Computed values

Within HSE06 + SOC, electrons in In₂SeTe₂ in #9 is found to have a Seebeck coefficient (1e+18 cm⁻³ doping, 300 K) of -258 μV/K, a Seebeck coefficient (1e+19 cm⁻³ doping, 300 K) of -99 μV/K and a Seebeck coefficient (1e+20 cm⁻³ doping, 300 K) of -59 μV/K. The (112) facet of CuSi₄Zr₄ in #12 (Si termination above ZrSi) was studied in r²SCAN, where its E_vac − EF equals 4.12 eV. Within r²SCAN, CdF₅Sc in #15 is found to have an energy offset between the first and second valence bands of 0.20 eV. Within r²SCAN, hcp Cd in P63/mmc is found to have a Cd 4d partial density of states at the Fermi level per eV per Cd atom of 0.003. BCaHO₃ in #4 was studied in r²SCAN, where its energy above hull (E_hull) equals 8 meV atom⁻¹, its cohesive energy (E_coh) equals 5.76 eV per atom and its density ρ equals 2.58 g/cm³. Within r²SCAN, Ca and Mg on each other's sites in clinopyroxene calcium magnesium disilicate (charge: 0) is found to have a ΔE for site exchange of a nearby atom pair of 1.51 eV. Pb5(PO4)3Cl in P63/m was studied in r²SCAN, where its cell volume per atom equals 15.2 Å^3/atom. As measured, Pb5(PO4)3Cl (P63/m) has a volume of 15.09 Å³/atom (diffraction). Within r²SCAN, AuGaS2 in Cc is found to have a max. polar LO freq. of 401 cm⁻¹.